Computed values

As measured, PbFCl (P4/nmm) has a standard entropy of 121.8 J/(mol K) (298 K). According to DFT-PBEsol, matlockite PbFCl has an absolute entropy at 298.15 K of 118.05 J/(mol K). According to a learned potential, harmonic, at constant volume, on a structure that the potential relaxed and DFT didn't, CuLiK<sub>2</sub>Si<sub>4</sub> in Ama2, #40 has a MLIP harmonic C<sub>V</sub>(298 K) of 180.0 J/(mol K). In experiments on Sn3La (Pm-3m), the linear thermal expansion coefficient is 18.8 10⁻⁶/K (293 K). At the PET-OMAD-S (machine-learned potential) level, L12 Sn<sub>3</sub>La in Pm-3m, #221 shows a linear CTE α<sub>avg</sub> (300 K) of 18.35 ppm/°C, a mean Gruneisen parameter ⟨γ⟩ (300 K) of 2.100, a heat capacity at 300 K under constant pressure of 101.68 J/(mol K) and an absolute entropy at 298.15 K of 197.32 J/(mol K). At the PBEsol, harmonic level, MgPbO<sub>3</sub> in R3c, #161 (element: Pb) shows a ratio of upper to lower edge frequency of the lowest phonon band gap (PBEsol, 1 if no gap) of 1.36, a PBEsol zero-point energy of 61.0 meV per atom, a vibrational entropy at 298 K (PBEsol) of 100.0 J/(mol K), a mean vibration frequency ⟨ω⟩ of lead atoms with the PBEsol functional of 129 cm^-1, a mean force constant of Pb (PBEsol) of 299 N/m and a single-axis r.m.s. vibration amplitude of lead at 0 K calculated with the PBEsol functional of 0.0283 angstrom. According to DFT-PBEsol, Ta3HfC4 in P4/mmm has a lowest optical-branch frequency at the BZ center (negative for an imaginary mode) of 114.3 cm^-1, a linear CTE α<sub>avg</sub> (300 K) of 5.330 ppm/°C, an α<sub>⊥c</sub>(300 K) of 5.823 ppm/°C, a linear thermal expansion coefficient parallel to the c axis at 300 K of 4.346 ppm/°C, a mean Gruneisen parameter ⟨γ⟩ (300 K) of 1.874 and a heat capacity at 300 K under constant pressure of 150.16 J/(mol K). At the a learned potential, quasi-harmonic to first order, at constant pressure, on a structure that the potential relaxed and DFT didn't level, Mo<sub>13</sub>Ba<sub>4</sub>O<sub>14</sub>N<sub>7</sub> in P4/mmm, #123 shows a heat capacity at constant pressure at 300 K by a learned potential of 749 J/(mol K). According to PBEsol+DMFT at 600 K, Ti<sub>2</sub>LaSr<sub>2</sub>O<sub>7</sub> in I4mm, #107 has a magnetic-ion contribution to the states at the poorer edge of the DMFT gap (0 if there is no gap or a wide band sets it) of 0.0 % and an electronic heat capacity coefficient by DMFT of 20 mJ/(mol K²). In the lab, Li (Im-3m) shows a linear thermal expansion coefficient of 46 10⁻⁶/K (bcc, 300 K), a Grüneisen parameter of 0.95 (295 K, from measured thermal expansion and compressibility), a heat capacity of 24.7 J/(mol K) and a standard entropy of 28.4 J/(mol K) (298 K). According to PET-OMAD-S (machine-learned potential), Li in Im-3m, #229 has a linear CTE α<sub>avg</sub> (300 K) of 39.24 ppm/°C, a mean Gruneisen parameter ⟨γ⟩ (300 K) of 0.837, a heat capacity at 300 K under constant pressure of 23.41 J/(mol K) and an absolute entropy at 298.15 K of 28.10 J/(mol K). Experimentally, NaBr (Fm-3m) has a linear thermal expansion coefficient of 43 10⁻⁶/K (NaCl type), a Grüneisen parameter of 1.697 (rock salt, 298 K), a heat capacity of 51.38 J/(mol K) (298 K) and a standard entropy of 86.82 J/(mol K) (B1, 298 K). At the DFT-PBE level, rock-salt NaBr shows a linear CTE α<sub>avg</sub> (300 K) of 44.41 ppm/°C, a mean Gruneisen parameter ⟨γ⟩ (300 K) of 1.761, a heat capacity at 300 K under constant pressure of 52.18 J/(mol K) and an absolute entropy at 298.15 K of 89.22 J/(mol K). According to PET-OMAD-S (machine-learned potential), Cd<sub>3</sub>CaO<sub>4</sub> in Pm-3m, #221 has a linear CTE α<sub>avg</sub> (300 K) of 12.34 ppm/°C, a mean Gruneisen parameter ⟨γ⟩ (300 K) of 1.715, a heat capacity at 300 K under constant pressure of 179.84 J/(mol K) and an absolute entropy at 298.15 K of 214.56 J/(mol K). At the DFT-PBEsol level, WTiN<sub>2</sub> in P-6m2, #187 shows an absolute entropy at 298.15 K of 57.80 J/(mol K). In experiments on MgKF3 (Pm-3m), the Grüneisen parameter is 1.6. According to DFT-PBEsol, perovskite MgKF<sub>3</sub> has a linear CTE α<sub>avg</sub> (300 K) of 18.36 ppm/°C, a mean Gruneisen parameter ⟨γ⟩ (300 K) of 1.450, a heat capacity at 300 K under constant pressure of 110.35 J/(mol K) and an absolute entropy at 298.15 K of 122.40 J/(mol K). At the DFT-PBEsol level, ordered KMgSb<sub>0.5</sub>P<sub>0.5</sub> in Imma, #74 shows a ⟨ε<sub>∞</sub>⟩ of 6.921, a linear CTE α<sub>avg</sub> (300 K) of 22.28 ppm/°C, a mean Gruneisen parameter ⟨γ⟩ (300 K) of 1.180, a heat capacity at 300 K under constant pressure of 72.27 J/(mol K), an absolute entropy at 298.15 K of 107.31 J/(mol K) and a static refractive index n(0) averaged over directions of 2.631. At the PET-OMAD-S (machine-learned potential) level, ordered Hf<sub>0.75</sub>Ti<sub>0.25</sub>N in P4/mmm, #123 shows an absolute entropy at 298.15 K of 41.84 J/(mol K). According to PET-OMAD, quasi-harmonic to first order, at constant pressure (on a structure that the potential relaxed and DFT didn't), Ta<sub>2</sub>BaO<sub>6</sub> in P4/mmm, #123 has a heat capacity at constant pressure at 300 K by a learned potential of 181.8 J/(mol K). Experimentally, Mo (Im-3m) has a linear thermal expansion coefficient of 4.9 10⁻⁶/K (bcc), a Grüneisen parameter of 1.57 (bcc), a heat capacity of 24.9 J/(mol K) (bcc, 293 K) and a standard entropy of 28.71 J/(mol K) (298 K). At the DFT (LDA) level, Mo in Im-3m shows a linear CTE α<sub>avg</sub> (300 K) of 4.784 ppm/°C, a mean Gruneisen parameter ⟨γ⟩ (300 K) of 1.613, a heat capacity at 300 K under constant pressure of 23.75 J/(mol K) and an absolute entropy at 298.15 K of 28.60 J/(mol K). According to PBEsol, harmonic, PdHf<sub>2</sub>Ge<sub>2</sub> in I4/mmm, #139 (element: Ge) has a ratio of upper to lower edge frequency of the lowest phonon band gap (PBEsol, 1 if no gap) of 1, a PBEsol zero-point energy of 23.9 meV per atom, a vibrational entropy at 298 K (PBEsol) of 206.5 J/(mol K), a mean vibration frequency ⟨ω⟩ of germanium atoms with the PBEsol functional of 191 cm^-1, a mean force constant of Ge (PBEsol) of 177 N/m and a single-axis r.m.s. vibration amplitude of germanium at 0 K calculated with the PBEsol functional of 0.0382 angstrom. In the lab, Ni3S2 (R32) shows a band gap of 0 eV (a metal, no gap) and a Sommerfeld coefficient of 8.1 mJ/(mol K²) (at low temperatures, by heat-pulse calorimetry). At the PBEsol+DMFT at 600 K with a fixed double counting, paramagnetic level, Ni<sub>3</sub>S<sub>2</sub> in Cmcm, #63 shows a gap in the paramagnetic DMFT spectral function of 0.0 eV, a DMFT quasiparticle mass enhancement m*/m<sub>b</sub> of 1.7, a Sommerfeld coefficient γ per formula unit from DMFT of 13.8 mJ/(mol K²), a maximum DMFT instantaneous local moment √⟨m_z²⟩ of 1.05 μ_B and a maximum single-axis long-lived local moment of the paramagnetic phase from DMFT of 0.2 μ_B. At the r²SCAN, harmonic, at constant volume level, Hf2TcIn in P4/mmm shows an isochoric heat capacity at 298 K from r2SCAN harmonic lattice dynamics of 96.0 J/(mol K). Measurements on HfB2 (P6/mmm) find a linear thermal expansion coefficient of 6 10⁻⁶/K (ceramic, 298 to 373 K), a linear thermal expansion coefficient of 5.2 10⁻⁶/K (in the basal plane, 300 K, high-temperature X-ray powder diffraction), a linear thermal expansion coefficient of 6.81 10⁻⁶/K (along c, 300 to 1000 K, X-ray diffraction) and a heat capacity of 11.89 cal/(mol K) (293 K). According to PET-OMAD-S (machine-learned potential), hexagonal HfB<sub>2</sub> has a lowest optical-branch frequency at the BZ center (negative for an imaginary mode) of 417.6 cm^-1, a linear CTE α<sub>avg</sub> (300 K) of 5.122 ppm/°C, an α<sub>⊥c</sub>(300 K) of 3.022 ppm/°C, a linear thermal expansion coefficient parallel to the c axis at 300 K of 9.324 ppm/°C, a mean Gruneisen parameter ⟨γ⟩ (300 K) of 1.210 and a heat capacity at 300 K under constant pressure of 50.58 J/(mol K). According to a learned potential, quasi-harmonic to first order, at constant pressure, on a structure that the potential relaxed and DFT didn't, Zn<sub>3</sub>Cd<sub>12</sub>Hg<sub>2</sub>La<sub>2</sub> in R-3m, #166 has a heat capacity at constant pressure at 300 K by a learned potential of 484 J/(mol K). According to r²SCAN, quasi-harmonic to first order, at constant pressure, with the electrons' part, if any, Be<sub>8</sub>Sc<sub>3</sub>P<sub>8</sub> in P-3m1, #164 has a C<sub>p</sub>(300 K) from r2SCAN of 382 J/(mol K). According to DFT-PBEsol, ordered CuI<sub>0.25</sub>Br<sub>0.75</sub> in P-43m, #215 has a linear CTE α<sub>avg</sub> (300 K) of 12.27 ppm/°C, a mean Gruneisen parameter ⟨γ⟩ (300 K) of 1.108, a heat capacity at 300 K under constant pressure of 49.00 J/(mol K), an absolute entropy at 298.15 K of 88.40 J/(mol K) and a Δn (n<sub>e</sub> − n<sub>o</sub>) of 0.000. According to PET-MAD, anharmonic (SCPH), at 300 K (on a structure that the potential relaxed and DFT didn't), PaNaO<sub>3</sub> in Im-3, #204 (temperature: 300) has an equilibrium volume at 300 K (SCPH, MLIP) of 14.75 Å^3/atom and a vibrational entropy at 300 K from SCPH with a machine-learning potential of 128.5 J/(mol K). Measurements on CsCl (CsCl type, Pm-3m) find a Grüneisen parameter of 2.043 (286 K). Measurements on CsCl (Pm-3m) find a linear thermal expansion coefficient of 50 10⁻⁶/K (298 K), a heat capacity of 52.44 J/(mol K) (298 K) and a standard entropy of 101.17 J/(mol K) (298 K). According to PET-OMAD-S (machine-learned potential), rock-salt CsCl in Fm-3m, #225 has a linear CTE α<sub>avg</sub> (300 K) of 44.06 ppm/°C, a mean Gruneisen parameter ⟨γ⟩ (300 K) of 1.887, a heat capacity at 300 K under constant pressure of 52.92 J/(mol K) and an absolute entropy at 298.15 K of 105.56 J/(mol K). According to r²SCAN, harmonic, at constant volume, YbNiH3 in Pm-3m has an isochoric heat capacity at 298 K from r2SCAN harmonic lattice dynamics of 67.0 J/(mol K). At the PBEsol, harmonic, at constant volume level, CaCu3Co4O12 in Im-3 (element: Cu) shows a harmonic lattice specific heat at 298 K computed with the PBEsol functional of 372 J/(mol K). As measured, Hf (P63/mmc) has a linear thermal expansion coefficient of 5.9 10⁻⁶/K (α (hcp), 273 to 873 K, isotropic average), a Grüneisen parameter of 0.98, a heat capacity of 26.1 J/(mol K) (hcp, 293 K) and a standard entropy of 43.56 J/(mol K) (hcp, 298.15 K). At the DFT-PBEsol level, alpha-Hf shows a lowest optical-branch frequency at the BZ center (negative for an imaginary mode) of 79.79 cm^-1, a linear CTE α<sub>avg</sub> (300 K) of 6.389 ppm/°C, a mean Gruneisen parameter ⟨γ⟩ (300 K) of 1.145, a heat capacity at 300 K under constant pressure of 25.18 J/(mol K) and an absolute entropy at 298.15 K of 44.94 J/(mol K). According to PET-OMAD-S (machine-learned potential), Sr<sub>2</sub>NI in R-3m, #166 has a lowest optical-branch frequency at the BZ center (negative for an imaginary mode) of 61.19 cm^-1, a linear CTE α<sub>avg</sub> (300 K) of 14.44 ppm/°C, an α<sub>⊥c</sub>(300 K) of 21.37 ppm/°C, a linear thermal expansion coefficient parallel to the c axis at 300 K of 0.597 ppm/°C, a mean Gruneisen parameter ⟨γ⟩ (300 K) of 1.258 and a heat capacity at 300 K under constant pressure of 95.88 J/(mol K). According to PET-MAD, harmonic (on a structure that the potential relaxed and DFT didn't), RbBa3As2H in Imm2 (element: Ba) has an ω<sub>upper</sub>/ω<sub>lower</sub> of the lowest phonon gap (MLIP, 1 if none) of 3.2, a zero-point energy from a machine-learned potential of 35.1 meV per atom, a vibrational contribution to the entropy at T = 298 K (ML potential) of 307.3 J/(mol K), a MLIP harmonic C<sub>V</sub>(298 K) of 155.4 J/(mol K), a Ba-projected average phonon frequency ⟨ω⟩ (ML potential) of 70 cm^-1 and an rms displacement of Ba along one axis at 298 K from a machine-learned potential of 0.148 angstrom. According to PET-OMat, harmonic, on a structure that the potential relaxed and DFT didn't, IrNiNa<sub>2</sub>H<sub>6</sub> in Fm-3m, #225 (element: H) has an ω<sub>upper</sub>/ω<sub>lower</sub> of the lowest phonon gap (MLIP, 1 if none) of 1.15, a zero-point energy from a machine-learned potential of 119.4 meV per atom, a vibrational contribution to the entropy at T = 298 K (ML potential) of 144 J/(mol K), an octahedral rotation mode frequency from a machine-learning interatomic potential (negative values denote imaginary modes) of 494 cm^-1, a H-projected average phonon frequency ⟨ω⟩ (ML potential) of 951 cm^-1 and a mean force constant of H from a machine-learned potential of 64 N/m. According to PBEsol, harmonic, at constant volume, Mg<sub>4</sub>CsP<sub>3</sub> in P4/mmm, #123 (element: Cs) has a harmonic lattice specific heat at 298 K computed with the PBEsol functional of 180.0 J/(mol K).